fcc Al (110)/tetragonal AlInAs2 (112) [zincblende (110)]; r²SCAN+rVV10 (remark: this method failed a lab check: work of separation); work of separation per unit area 0.946 J/m²
rorisite (CaClF) (P4/nmm, tetragonal); r²SCAN; nearest-neighbour Ca–F distance 2.35 angstrom; nearest-neighbour Ca–Cl distance 2.95 angstrom
Ba2SrO3 (P-3m1, trigonal); r²SCAN; enthalpy of formation -2.8 eV per atom
GeB3 (Imma, orthorhombic); r²SCAN; volume 11 A^3/atom
Sr2CuIn8 (P4/mmm, tetragonal); r²SCAN; width of the hyperbolic region 0.00 eV; avg. Im ε_inter for λ from 800 to 2500 nm 61
MgAg3Zn8 (P3m1, trigonal); r²SCAN; width of the hyperbolic region 0.00 eV; avg. Im ε_inter for λ from 800 to 2500 nm 44
La3NiCu3 (C2/m); r²SCAN; maximum ρλ over the transport axes 40.2 ×10⁻¹⁶ Ω m²
SiC (P4_2/mnm, tetragonal), biaxially strained by +0.8% in the (001) plane; EDIP (force field); volume 11 A^3/atom [observed: unstrained SiC (R3m): volume = 10.34 Å³/atom (diffraction)]
wurtz-stannite Cu2MgSiS4 (010)/trigonal Li2CeN2 (0001); r²SCAN+rVV10; work of separation per unit area 0.935 J/m²; minimum distance across the interface d_min 1.95 angstrom; interface dipole potential step ΔV 2.46 eV
Cr3Si-type Mo3Sn; PET-OMAD-S (machine-learned potential); B0 224 GPa
Ti3InN (Cmmm, orthorhombic); r²SCAN; net magnetic moment μ 0.1 μB per atom
Li6TeS2 (I4/mmm); HSE; enthalpy of formation -1.3 eV per atom
Cs4Y2O4(O2) (C2/m, monoclinic); r²SCAN; cesium 5p occupation number per atom 5.9; mean energy of the filled cesium 5p states measured from the valence band edge -8.10 eV; yttrium 4d occupation number per atom 1.3; mean energy of the filled yttrium 4d states measured from the valence band edge -1.59 eV; oxygen 2p occupation number per atom 4.9; mean energy of the filled oxygen 2p states measured from the valence band edge -1.41 eV
Zr3RhAl3Si2 (P-62m); r²SCAN (remark: metallic, and in good metals electrons carry most of the heat); B/G 2.01; longitudinal sound velocity vL 6.57 km/s; transverse acoustic velocity 3.59 km/s; average sound speed v_avg 4.01 km/s; Debye temperature θD 466 K; minimal lattice thermal conductivity (k_min) 1.2 W/m-K
CuSi2P3 (Cc); r²SCAN; specific heat at constant volume at 298 K 0.576 J g⁻¹ K⁻¹
Cu2CdSiTe2Se2 (Fmm2); r²SCAN+rVV10 and r²SCAN; stiffness coefficient c11 101 GPa; stiffness coefficient c12 34.1 GPa; stiffness coefficient c13 53.5 GPa; stiffness coefficient c22 106 GPa; stiffness coefficient c23 50.7 GPa; stiffness coefficient c33 78.0 GPa
PdNi2In (P4/mmm, tetragonal), biaxially strained by +2% in the (001) plane; r²SCAN; volume 14 A^3/atom
Ti4AgGa5 (P4/mmm); r²SCAN; density of states at the Fermi level 0.55 per eV per atom
W2Mo5 (C2/m, monoclinic); r²SCAN; density of states at the Fermi level with spin-orbit coupling 0.51 per eV per atom
CrGeOS (Amm2, orthorhombic); r²SCAN+rVV10; plasma frequency 4.45 eV; Fermi velocity vF (rms) 7.73 ×10⁵ m/s; figure of merit ρ0λ 22.4 ×10⁻¹⁶ Ω m²; minimum plasma frequency 0.59 eV; largest principal value of ωp 5.73 eV; resistivity–mean free path product along the best axis 14.7 ×10⁻¹⁶ Ω m²
zinc blende InAs (F-43m, cubic), P dopant on an In site (PIn); r²SCAN+rVV10 with HSE06 band edges (remark: further charges may be stable); (+2/+1) level relative to the valence band maximum 0.37 eV; (+2/+1) level's depth below the conduction band minimum 0.06 eV
Cs3YBi2S6 (C2/m); r²SCAN shifted to the HSE06 gap+SOC; refractive index at 589 nm normal to the ab plane 2.73; n (E ∥ b, λ = 589 nm) 3.09; n (E ∥ a, λ = 589 nm) 3.09
CdAlSbTe (R3m, rhombohedral); r²SCAN+rVV10; phonon free energy at 50 K 26 meV/atom; phonon free energy at 100 K 20 meV/atom; phonon free energy at 200 K -5 meV/atom; phonon free energy at 298 K -41 meV/atom; phonon free energy at 600 K -195 meV/atom; phonon free energy at 1000 K -459 meV/atom
MgInAl (C2/m, monoclinic); r²SCAN; average Mg Bader charge 1.46 e; average In Bader charge -0.63 e; average Al Bader charge -0.83 e
Ag2CrO4 (Pnma); r²SCAN; E_hull 0.0 meV/atom; cohesive energy per atom 4.11 eV per atom; calculated density 5.74 g/cc [observed: density = 5.63 g/cm³ (298 K)]
La2MnAgAs2O2 (P-4m2, tetragonal); r²SCAN; shear modulus 35.8 GPa; Young modulus 92.5 GPa; Poisson's ratio σ 0.29; calculated density 6.59 g/cc; bulk modulus (K) 71.9 GPa; elastic anisotropy (universal index) 0.61
KNp2Te6 (Immm, orthorhombic), biaxially strained by +1% in the (001) plane; vdW-DF2; density of states within about 0.2 eV of the Fermi energy 0.727 states/eV per atom; spin polarisation of the electronic states near the Fermi level 77.36 %
Y4AlIn3O12 (P-1, triclinic); GGA-PBEsol; enthalpy of formation -2.8 eV per atom
MgAs2Te4 (R-3m, rhombohedral); r²SCAN+rVV10; stiffness coefficient c11 89.5 GPa; stiffness coefficient c12 26.0 GPa; stiffness coefficient c13 21.0 GPa; stiffness coefficient c33 37.7 GPa; stiffness coefficient c44 17.2 GPa; stiffness coefficient c14 6.2 GPa
LaLu3O6 (Pmn2_1, orthorhombic), biaxially strained by -1% in the (100) plane; GGA-PBEsol (remark: without LO-TO splitting); highest optical phonon frequency at Γ 595 cm-1
YBrClI (P-1, triclinic), -1% [010] uniaxial strain; r²SCAN+D3(BJ); energy difference ΔE with respect to the unstrained lattice 0.494 meV/atom; uniaxial stress (+ tensile, − compressive) -0.519 GPa
Ba3PbTa2O9 (P-3m1); r²SCAN; conduction-band density-of-states effective mass 3.9 m_0; 300 K effective density of conduction-band states NC 1.9e+20 cm^-3; splitting between the lowest and second-lowest conduction bands 0.00 eV; mh* 0.61 m_0; hole density-of-states effective mass 0.58 m_0; effective density of states at the valence band edge at room temperature 1.1e+19 cm^-3